First-principles data

C15H15N3O2S (P-1) was studied in r2SCAN+rVV10, where its energy above the convex hull equals 234 meV atom⁻¹, its E_coh equals 4.93 eV per atom and its mass per unit volume equals 1.46 g/cm³.
Within r2SCAN+U, NaFe3(SO4)2(OH)6 (C2) is found to have an average phonon frequency of the Na atoms of 84 1/cm, an average phonon frequency of the Fe atoms of 249 1/cm, an average phonon frequency of the H atoms of 1669 1/cm, an average phonon frequency of the S atoms of 680 1/cm and an average phonon frequency of the O atoms of 478 1/cm.
calcium copper phosphide (Ca2Cu6P5) (I4/mmm) was studied in r2SCAN, where its C11 equals 201 GPa, its C12 equals 40.9 GPa, its C13 equals 74.9 GPa, its C33 equals 175 GPa, its C44 equals 67.1 GPa and its C66 equals 30.0 GPa.
Within r2SCAN, lithium sulfide (Li2S) (Pnma) is found to have a mean atomic volume of 14.4 Å^3/atom. Experiment gives Li2S (Fm-3m) a volume of 15.62 Å³/atom (diffraction).
the Y-Zn-Al compound Y2Zn7Al (P-4m2) was studied in r2SCAN, where its 4d-projected electron count per Y site in the occupied bands equals 2.6, its EF-referenced center of mass of the occupied Y 4d partial DOS equals -1.93 eV, its 3d-projected electron count per Zn site in the occupied bands equals 10, its EF-referenced center of mass of the occupied Zn 3d partial DOS equals -7.45 eV, its 3p-projected electron count per Al site in the occupied bands equals 3.3 and its EF-referenced center of mass of the occupied Al 3p partial DOS equals -2.95 eV.
SrIr2PdGa4 (R-3m) was studied in r2SCAN, where its N(EF) including spin-orbit coupling equals 0.41 per eV per atom.
Within PBEsol, a (001)-oriented film of Ti-W-Ru compound Ti5WRu6 (~13 Å thick ({110} of the parent cubic lattice), outermost Ru replaced by Al) is found to have an electron work function of 4.54 eV.
SnPbGe3Si3 (Pm) (+2% (001) biaxial strain, out-of-plane dimension fixed) was studied in r2SCAN, where its lowest optical-branch frequency at the BZ center (negative for an imaginary mode) equals 46.25 1/cm.
Within RS-DDH, wurtzite MgSe (P63mc) is found to have a computed E_gap of 4.23 eV. Experimentally, MgSe (zinc blende, F-43m) has a band gap of 4.05 eV (300 K).
hexagonal GaN(10-10) contacted by Ru(0001) was studied in r2SCAN+rVV10 with HSE06 band edges (remark: this method failed a lab check: a barrier's change between two metals on one substrate), where its φBn equals 1.39 eV and its φBp equals 1.81 eV. As measured, Ru on GaN has a Schottky barrier for electrons of 1.04 eV (n-type, Pt/Ru bilayer contact, C-V).
Within r2SCAN+rVV10, PbCl2(001) on top of BaAl2O4(0001) is found to have a work of separation of 0.88 J/m^2, a minimum distance across the interface d_min of 2.27 angstrom and an interface dipole potential of 0.10 eV.
tetragonal YOCl (P4/nmm) was studied in r2SCAN, where its Cl-site Vzz equals -0.80 ×10²¹ V/m², its asymmetry parameter of the electric field gradient at Cl equals 0.00, its Cl quadrupolar coupling magnitude equals 1.57 MHz and its position of the highest-frequency peak in the chlorine NQR spectrum equals 0.786 MHz.
Within PBEsol, Cu2PSe4 (I-42m) is found to have a lowest optical-branch frequency at the BZ center (negative for an imaginary mode) of 65.92 1/cm, a phonon-limited in-plane resistivity ρab at 300 K of 111.7 micro-ohm cm, a c-axis electron-phonon resistivity at 300 K of 98.45 micro-ohm cm, an EPC constant λ of 0.648 and an electron mean free path λ (300 K) of 1.945 nm.
Within r2SCAN, the Ho-V-Sn compound HoV6Sn6 (P6/mmm) is found to have an interband part of Im ε(ω) at a photon energy of 0.5 eV of 76, an interband part of Im ε(ω) at a photon energy of 0.75 eV of 42, an interband part of Im ε(ω) at a photon energy of 1 eV of 40, an interband part of Im ε(ω) at a photon energy of 1.25 eV of 29, an interband part of Im ε(ω) at a photon energy of 1.5 eV of 22 and an interband part of Im ε(ω) at a photon energy of 2 eV of 16.
Within r2SCAN, CaCu6Al6 (Immm) is found to have a shear modulus of 77.8 GPa, a Young's modulus (Y) of 190 GPa, a lateral contraction ratio ν of 0.22, a mass per unit volume of 5.19 g/cm³, a bulk modulus of 113 GPa and an AU of 0.16.
Within r2SCAN+rVV10 with HSE06 band edges, the point defect O_Se in Bi4(P2Se6)3 (P-1) (crystallographic site 2i, (x, y, z) = (0.17, 0.78, 0.3)) is found to have a (+/0) charge transition level above the VBM of 0.10 eV and a (+/0) charge transition level below the CBM of 1.95 eV.
Mg8MnIn7F40 (C2) was studied in r2SCAN, where its bulk modulus equals 89 GPa.
As2Te5 (Fdd2) was studied in PBEsol, where its mean atomic volume equals 37.1 Å^3/atom.
The point defect Al_Zn in magnesium zinc sulfide (MgZn3S4) (I-42m) (2b position, fractional coordinates 0, 0, 0.5, optimal growth conditions for forming the defect) was studied in r2SCAN with HSE06 band edges, where its ΔHf (EF = E_VBM + Eg/2) equals -0.44 eV.
TiRhAs (P-62m) was studied in MS-PBEl, where its near-Fermi-level density of states (DOS, window half-width ≈ 0.2 eV) equals 0.541 states/eV per atom.
wurtzite BeTe (under biaxial strain of -0.75% in the (11-20) plane) was studied in PET-OMat-S (machine-learned potential), where its strain-induced change in total energy equals 1.077 meV atom⁻¹ and its average of the two in-plane principal stresses (tension taken as positive) equals -0.997 GPa.
Pb2TeI2 (R-3m) was studied in r2SCAN+rVV10, where its bulk modulus equals 20 GPa.
The point defect F_S in silver zinc gallium sulfide (AgZn3GaS5) (P1) (1a (0.1, 0.13, 0.4), allowed μi giving the lowest defect ΔHf) was studied in r2SCAN with HSE06 band edges, where its formation energy at the VBM for charge state +1 equals 0.06 eV, its formation energy at the VBM for charge state 0 equals 2.28 eV and its formation energy at the VBM for charge state -1 equals 3.96 eV.
RbTb(SeO4)2 (P-3) was studied in r2SCAN (remark: 4f levels left out), where its energy above the convex hull equals 0.0 meV atom⁻¹ and its mass per unit volume equals 4.09 g/cm³.
Within r2SCAN+rVV10, FeGeOSe (Pca2_1) is found to have a mean combined spin moment of each Fe atom and the polarization it induces of 4 Bohr magnetons.
Within r2SCAN+SOC, CB electrons in Cu2C3S3 (P-1) (remark: The undoped crystal's own electrons and holes change the coefficient by 10 μV/K or more up to 10²¹ per cm³ at 300 K, up to 10²¹ at 600 K and up to 10²¹ at 900 K, and the second set's often at heavier doping and lower temperature too. Those values hang on the overlap, and on giving electrons and holes the same relaxation time. r2SCAN can close a real gap. HSE06 gives these bands no gap) is found to have a S at carrier concentration 1e+18 cm⁻³ and T = 300 K of -21 μV K⁻¹, a S at carrier concentration 1e+19 cm⁻³ and T = 300 K of -21 μV K⁻¹, a S at carrier concentration 1e+20 cm⁻³ and T = 300 K of -21 μV K⁻¹ and a S at carrier concentration 1e+21 cm⁻³ and T = 300 K of -16 μV K⁻¹.
Within r2SCAN, the Ti-Mo-Cu compound Ti6MoCu (I4/mmm) is found to have a mass per unit volume of 5.72 g/cm³.
Within HSE06, MgIr3 (Imm2) is found to have a near-Fermi-level density of states (DOS, window half-width ≈ 0.2 eV) of 0.351 states/eV per atom and a mean carrier speed at the Fermi energy of 7.183 10⁵ m/s.
Within r2SCAN with HSE06 band edges, the point defect Cl_O in YAM (Y4Al2O9) (Wyck. 4e, frac. coords [0.19, 0.0, 0.61]) is found to have a number of unpaired spins in charge state +1 of 0.00, a number of unpaired spins in charge state 0 of 1 and a number of unpaired spins in charge state -1 of 0.00.
YTa(PO4)2(SO4) (Cc) was studied in HSE06, where its electronic contribution to the dielectric constant equals 2.64, its refractive index n equals 1.62, its birefringence equals 0.022, its normal-incidence reflectivity from ε∞ equals 0.057 and its electronic dipole polarizability equals 22.1 Å³ per formula unit.
The point defect Cl_O in Bi3B5O12 (Pnma) (Wyckoff 4c, x = 0.34, y = 0.25, z = 0.15, in the chemical potential limit that most favors the defect) was studied in r2SCAN+rVV10 with HSE06 band edges, where its formation energy at the VBM for charge state +1 equals -0.89 eV, its formation energy at the VBM for charge state 0 equals 2.62 eV and its formation energy at the VBM for charge state -1 equals 6.73 eV.
LaSiBO5 (P21/c) was studied in HSE06, where its computed E_gap equals 7.00 eV.